Task: estimate the r2SCAN result for strontium monotelluride (SrTe) [R3m, no. 160].
Answer: calculated smallest valence-to-conduction band gap at the same k-point 2.836 eV
As measured, SrTe (Fm-3m) has a smallest direct gap of 3.6 eV (optical spectroscopy).